Na2ZrGe2O7 (space group P-1) / r2SCAN / E<sub>form</sub>: -2.38 eV/atom
MnRuBe4 (space group F-43m) / r2SCAN / E<sub>form</sub>: -0.40 eV/atom
Fe<sub>3</sub>CaSi<sub>4</sub>O<sub>12</sub> (space group C2, #5) / r²SCAN+U / E<sub>form</sub>: -2.70 eV/atom
Sn<sub>5</sub>In<sub>4</sub>Mg (space group P4/mmm, #123) / r2SCAN / E<sub>form</sub>: 0.10 eV/atom
BaTeSe<sub>3</sub> (space group Pnma, #62) / r²SCAN+rVV10 / E<sub>form</sub>: -1.03 eV/atom
RbPO<sub>3</sub> (space group P2<sub>1</sub>/c, #14) / r2SCAN / E<sub>form</sub>: -2.45 eV/atom; vs lab value: formation enthalpy = -1237 kJ/mol, or -2.565 eV/atom (298.15 K, National Bureau of Standards evaluation of decomposition pressures)
YHf2B6 (space group P6/mmm) / r2SCAN / E<sub>form</sub>: -0.91 eV/atom
Ni<sub>7</sub>Sb (space group Fm-3m, #225) / PET-OMat-S (machine-learned potential) / E<sub>form</sub>: -0.03 eV/atom
AgNa<sub>2</sub>Sb (space group Cmcm, #63) / r2SCAN / E<sub>form</sub>: -0.45 eV/atom
celecoxib form III (C<sub>17</sub>H<sub>14</sub>F<sub>3</sub>N<sub>3</sub>O<sub>2</sub>S) / r²SCAN+rVV10 / E<sub>form</sub>: -0.27 eV/atom
Bi<sub>2</sub>Ca<sub>2</sub>Sr<sub>2</sub>S (space group I4/mmm, #139) / r²SCAN+rVV10 / E<sub>form</sub>: -1.50 eV/atom
Ga<sub>2</sub>AsBi (space group I-42d, #122) / BEEF-vdW (remark: doubtful: it includes the strain energy of another functional's geometry) / E<sub>form</sub>: -0.12 eV/atom
Ca3Mn5Cl16 (space group Cm) / r²SCAN+U+rVV10 / E<sub>form</sub>: -2.02 eV/atom
CrVO4-type VInO<sub>4</sub> / r2SCAN / E<sub>form</sub>: -2.29 eV/atom
IrPtGe<sub>2</sub> (space group Pmc2<sub>1</sub>, #26) / PBEsol / E<sub>form</sub>: -0.47 eV/atom
MoNb<sub>4</sub>Ta<sub>3</sub> (space group P4/mmm, #123) / r2SCAN / E<sub>form</sub>: -0.03 eV/atom
GaMo<sub>2</sub>TiC<sub>2</sub> (space group P6<sub>3</sub>/mmc, #194) / r2SCAN / E<sub>form</sub>: -0.49 eV/atom
MnAg<sub>2</sub>Na<sub>4</sub>Cl<sub>8</sub> (space group Pmmm, #47) / r²SCAN+rVV10 / E<sub>form</sub>: -1.65 eV/atom
HgPd<sub>3</sub>Mg<sub>2</sub> (space group Cmmm, #65) / r2SCAN / E<sub>form</sub>: -0.58 eV/atom
ZrSi (space group Fm-3m) / LDA / E<sub>form</sub>: -0.76 eV/atom; vs lab value: ZrSi (FeB type, Pnma): formation enthalpy = -37 kcal/mol, or -0.802 eV/atom (298 K)
YS2 (space group Pnma) / r2SCAN / E<sub>form</sub>: -1.98 eV/atom
CoPt3Ni12 (space group P4/mmm) / PET-OMat-S (machine-learned potential) / E<sub>form</sub>: -0.05 eV/atom
LaFeGe (space group I41md) / r²SCAN+rVV10 (remark: not the ground state) / E<sub>form</sub>: -0.41 eV/atom
GaNb<sub>5</sub> (space group Cmmm, #65) / r2SCAN / E<sub>form</sub>: -0.15 eV/atom